rock-salt rubidium iodide
functional: PET-OMAD-S (machine-learned potential)
volume: 49 A^3/atom
experimental value: volume 49.47 Å³/atom (diffraction)

MoNi2Si2 in P4/mbm
functional: DFT (r2SCAN)
volume: 12 A^3/atom

HfTi2AlB8 in P6/mmm
functional: DFT (r2SCAN)
volume: 9 A^3/atom

NaPS2 in C2/c
functional: PET-OMat-S (machine-learned potential)
lowest ω_opt(Γ) (< 0 if imaginary): -75.91 cm^-1

Al2SbAs in P-4m2, As-on-Al antisite defect
functional: hybrid DFT (HSE06)
E(2+/+) - E_VBM: 0.34 eV
E_CBM - E(2+/+): 1.04 eV
E(+/0) - E_VBM: 0.75 eV
E_CBM - E(+/0): 0.63 eV

YAuTe2 in Amm2
functional: r2SCAN+rVV10
remark: metallic, and in good metals electrons carry most of the heat
Pugh's ductility index (B/G): 1.98
speed of longitudinal sound waves: 3.56 km s⁻¹
sound velocity vT (shear mode): 1.95 km s⁻¹
average speed of sound: 2.18 km s⁻¹
characteristic Debye temperature Θ: 216 K
minimum lattice thermal conductivity: 0.46 W m-1 K-1

Y2Mg2Fe in I4/mmm
functional: DFT (r2SCAN)
volume-normalised absorption cross-section of a small spherical particle in water over 400–700 nm: 20 μm²/μm³
volume-normalised absorption cross-section of a small spherical particle in water over 700–1350 nm: 5.1 μm²/μm³

Cu4S3Cl in Pmn21
functional: DFT (r2SCAN)
volume: 18 A^3/atom

CrSnO(BO3) in Pnma
functional: r2SCAN+U
stiffness coefficient c44: 92.7 GPa
stiffness coefficient c55: 93.6 GPa
stiffness coefficient c66: 78.1 GPa

MnHf2TaN5 in P-1
functional: DFT (r2SCAN)
total magnetic moment per atom: 0.0 Bohr magnetons per atom

Sc6FeCo in I4/mmm
functional: DFT (r2SCAN)
EFG tensor eigenvalue Vzz for Fe: 1.04 ×10²¹ V/m²
EFG asymmetry parameter η at the Fe site: 0.00
EFG tensor eigenvalue Vzz for Co: 1.04 ×10²¹ V/m²
EFG asymmetry parameter η at the Co site: 0.00
size of the Co NMR quadrupolar coupling CQ: 10.5 MHz
highest Co NQR frequency: 2.26 MHz

RbSmTe2 in R-3m
functional: r2SCAN+rVV10 shifted to the HSE06 gap
remark: 4f levels left out
theoretical blueshift of the absorption onset from the bandgap: 0.87 eV
E_onset (direct absorption, α = 10/μm): 2.87 eV
absorption coefficient at 589 nm from direct transitions: 0.00 per μm
ideal PCE at 0.5 μm absorber thickness (direct transitions only): 4.8 %

YSc3Fe in Pm-3m
functional: DFT (r2SCAN)
stiffness coefficient c11: 80.6 GPa
stiffness coefficient c12: 40.8 GPa
stiffness coefficient c44: 35.5 GPa

Gd2W4O15 in P21/c, absolute temperature 300 K
functional: DFT (r2SCAN)
median group velocity of heat-carrying phonons: 1.8 km s⁻¹

indium pyrosilicate (In2Si2O7) in Fd-3m, Bi substitutional on In, substitution level 1/8
functional: DFT (r2SCAN)
cell length a: 9.485 Å
average distance from the dopant site to its 2 nearest neighbors: 2.236 Å
volumetric strain based on volume per atom: 1.707 %

MnPd(001) on a MgO(100) substrate
functional: r2SCAN+rVV10
remark: this method failed a lab check: work of separation
work of separation W_sep: 1.27 J m-2